Simulation summary

Q: What does DFT-r2SCAN give for Sr4FeOS4 (Cmc21)?
A: The mean atomic volume is 24.2 Å³/atom.

Q: What does r²SCAN+U give for BaCrF4 (C2/m, #12)?
A: The mean atomic volume is 16.0 Å³/atom.

Q: What does DFT-PBEsol give for cubic AlP (P = 2 GPa)?
A: The mean atomic volume is 20.0 Å³/atom.

Task: estimate the PET-OMAD-S (machine-learned potential) result for TaAl2 (I4/mmm).
Answer: mean atomic volume 16.4 Å³/atom

Q: What does DFT-r2SCAN give for Si3ON3F (Pm, #6)?
A: The mean atomic volume is 13.8 Å³/atom.

Q: What does r²SCAN+rVV10 give for Ba2PtI2 (P-3m1, #164) (without spin polarization)?
A: The mean atomic volume is 42.1 Å³/atom.

Task: estimate the DFT-HSE06 result for WMoTe4 (Pm, #6) (without spin polarization).
Answer: mean atomic volume 27.7 Å³/atom

Task: estimate the r²SCAN+rVV10 result for Ti3C2F2 (P-3m1, #164).
Answer: mean atomic volume 10.9 Å³/atom

Task: estimate the RPBE result for ZrTa2C3 (I4/mmm, #139).
Answer: mean atomic volume 11.9 Å³/atom

Q: What does MACE-MPA-0 (machine-learned potential) give for CoPd3B2 (Fmm2, #42)?
A: The mean atomic volume is 11.3 Å³/atom.

In experiments on TiAl2 (Cmmm), the volume is 16.09 Å³/atom (diffraction).
Q: What does DFT-PBEsol give for TiAl2 (P-3m1)?
A: The mean atomic volume is 16.3 Å³/atom.

When unstrained CaF2 (Fm-3m) is measured, the volume is 13.58 Å³/atom (diffraction).
Q: What does DFT-PBEsol give for CaF2 (Fm-3m, #225) (+2% biaxial strain parallel to (111))?
A: The mean atomic volume is 13.6 Å³/atom.